V3Al2Na3O12 in Ia-3d; DFT (r2SCAN); volume 11.1 Å³/atom
B2 MgY in Pm-3m; r²SCAN+D4; volume 27.5 Å³/atom; vs observed: volume 27.20 Å³/atom (diffraction)